Computed values

Compound & Symmetry & Case & Functional & Remark & Result & measured \\
\hline
Tl₂NiPdCl₆ (thallium nickel palladium chloride) & Fm3̄m & - & r2SCAN+U & - & magnitude of the Ni spin magnetic moment with spin-orbit coupling 1.52 μB; magnitude of the Pd spin magnetic moment with spin-orbit coupling 1.13 μB & - \\
PrAg₂Ge₂ (praseodymium silver germanide) & I4/mmm & - & r²SCAN & - & worst-axis ρ_0λ 23.5 ×10⁻¹⁶ Ω m² & - \\
Nd₃Au₃Sb₄ (neodymium gold antimonide) & I4̄3d & - & r2SCAN+rVV10 & - & F_vib(50 K) 18 meV/atom; F_vib(100 K) 11 meV/atom; F_vib(200 K) -17 meV/atom; F_vib(298 K) -57 meV/atom; F_vib(600 K) -225 meV/atom; F_vib(1000 K) -508 meV/atom & - \\
NaReO4 & I41/a & - & r²SCAN & - & F_vib(50 K) 68 meV/atom; F_vib(100 K) 65 meV/atom; F_vib(200 K) 51 meV/atom; F_vib(298 K) 29 meV/atom; F_vib(600 K) -74 meV/atom; F_vib(1000 K) -264 meV/atom & - \\
sulvanite-type Cu3VTe4 & P-43m & - & PBEsol & without LO-TO splitting & ω_max(Γ) 288 1/cm & - \\
intermetallic VPd₁₂Cu₃ & P4/mmm & - & r²SCAN & - & per-atom electron population of the occupied V(3d) states 3.7; mean energy of the filled vanadium 3d states measured from the Fermi level -2.12 eV; per-atom electron population of the occupied Pd(4d) states 9.3; mean energy of the filled palladium 4d states measured from the Fermi level -2.78 eV; per-atom electron population of the occupied Cu(3d) states 9.8; mean energy of the filled copper 3d states measured from the Fermi level -2.03 eV & - \\
Rb₂Eu₂BiSb (rubidium europium bismuth antimonide) & P4mm & - & r2SCAN+rVV10 & - & energy above the convex hull 31 meV/atom; cohesive energy per atom 2.83 eV/atom; mass density 5.09 g cm⁻³; ΔE_f with SOC -0.858 eV/atom & - \\
SrAu2InAl & P4/nmm & - & r²SCAN & - & volume-normalised absorption cross-section of a small spherical particle in water over 400–700 nm 28 μm²/μm³; volume-normalised absorption cross-section of a small spherical particle in water over 700–1350 nm 4.1 μm²/μm³ & - \\
TlErIn₂Br₆ (thallium erbium indium bromide) & R3 & - & r2SCAN+rVV10 shifted to the HSE06 gap & 4f levels left out & E_onset (direct absorption, α = 1/μm) 3.65 eV; theoretical absorption onset relative to the band gap 0.09 eV; E_onset (direct absorption, α = 10/μm) 3.93 eV; direct optical absorption coefficient α at λ = 589 nm 0.00 per μm; theoretical maximum power conversion efficiency of a 0.5 μm thick solar cell from direct absorption 0.7 % & - \\
Ca3 O6 Sb1 & R3̄ & v_O⁰ center, 18f site at (0.03, 0.19, 0.4), O-rich conditions & r²SCAN & - & ΔE_f without atomic relaxation 1.42 eV; change in total magnetic moment -2 μB & - \\
H2Te2O3F4 & Fdd2 & - & r2SCAN+rVV10 & - & volume per atom 13 Å3/atom & volume 13.14 Å³/atom (diffraction) \\
Y₂PtSi₃ (yttrium platinum silicide) & Fmmm & - & r²SCAN & - & L* value 74; redness (a*) 0.00; color parameter b* 1; chroma (C*_ab) 1 & - \\